compound & symmetry & system & observed & theory & V/N [Å³/atom] \\
\hline
Ca₂NI & P6₃/mmc & +1% biaxial strain in the (10-10) plane & - & CHGNet 0.3.0 (machine-learned potential) & 23.7 \\
GaSn2O3(BO3) & P-1 & - & - & r2SCAN+rVV10 & 11.6 \\
FeCuLa₂O₆ & R-3 & - & - & r2SCAN+U & 11.8 \\
FrBiSe₂O₈ & R-3 & - & - & r²SCAN & 19.1 \\
AgScF₄ & P4/mmm & - & - & r²SCAN & 12.6 \\
NbInP₂O₈ & C2/m & at 3 GPa & - & HSE06 & 14.7 \\
manganese antimonide (MnSb) & Pmma & - & MnSb (P63/mmc): volume = 21.26 Å³/atom (diffraction) & r²SCAN & 22.1 \\
SnIn₄Te₅ & I4/mmm & - & - & GGA-PBEsol & 29.6 \\